{"compound": "P4/mmm NbIr(100) on F-43m BP(110)", "method": "r²SCAN+rVV10", "shortest distance across [Å]": 2.01, "interface dipole [eV]": -0.88}
{"compound": "TaRuPd2", "space_group": "P4/mmm", "system": "Hf substituting for Ta, 1 in 8", "method": "r2SCAN", "lattice constant a [Å]": 3.837, "lattice constant c [Å]": 4.065, "mean distance from the doped site to its 12 nearest neighbours [Å]": 2.799, "change in volume per atom [%]": 0.507}
{"compound": "SrBeSi", "space_group": "P63/mmc", "method": "r²SCAN, Reuss's bound at 300 K", "Reuss bulk modulus at 300 K by r2SCAN [GPa]": 56.5}
{"compound": "NbCrN", "space_group": "P4/nmm", "method": "r2SCAN", "percent change of axes for 1 percent of volume (a)": 0.31, "percent change of axes for 1 percent of volume (c)": 0.38}
{"compound": "BaIr2P2", "space_group": "I4/mmm", "method": "r2SCAN", "superconducting gap [meV]": 0.34, "gap spread [%]": 46, "London penetration depth [nm]": 57, "coherence length [nm]": 210, "Sommerfeld coefficient with phonon enhancement [mJ/(K² mol of formula units)]": 9.3, "states of both spins at Fermi level [per eV per atom]": 0.49}
{"compound": "Na2Ag2UTe4", "space_group": "C2/m", "method": "r²SCAN+rVV10", "energy of formation [eV per atom]": -0.78}
{"compound": "wolframite-type MoMgO4", "method": "r²SCANh", "volume [Å³ per atom]": 10.8, "expt.": "MoMgO4 (C2/m): volume = 13.23 Å³/atom (293 K, diffraction)"}
{"compound": "Pd2ZrSc", "space_group": "Cmcm", "method": "r2SCAN", "colour CIELAB (L*)": 74, "colour CIELAB (a*)": 9, "colour CIELAB (b*)": 10, "colour CIELAB (C*)": 14}
{"compound": "Al2GeO5(31-4)", "space_group": "C2/c", "method": "r2SCAN", "surface energy [J/m²]": 1.55}
{"compound": "Pt2Bi2O7", "space_group": "Fd-3m", "system": "oxygen vacancy (V(O)), 8a position with (x, y, z) = (0.12, 0.12, 0.12)", "method": "r²SCAN with HSE06 band edges", "remark": "further charges may be stable", "unpaired electrons (charge +2)": 0.00, "unpaired electrons (charge +1)": 1}
{"compound": "Al9Pd2Sr3", "space_group": "Immm", "method": "r2SCAN", "states at the Fermi level per eV per atom of its element (Sr 4d)": 0.46, "states at the Fermi level per eV per atom of its element (Pd 4d)": 0.18, "states at the Fermi level per eV per atom of its element (Al 3p)": 0.33}
{"compound": "Ni2CoNbSi5", "space_group": "Imm2", "method": "r2SCAN", "volume [Å³ per atom]": 13.6}